First-principles data

[BLYP] Bi2MnTe4 (manganese bismuth telluride) in R-3m (remark: it relaxed far from the starting structure): spin moment per Mn atom = 4.31 μ_B [measured: ordered moment = 4.04 μB (for Mn, 10 K, neutron powder diffraction)]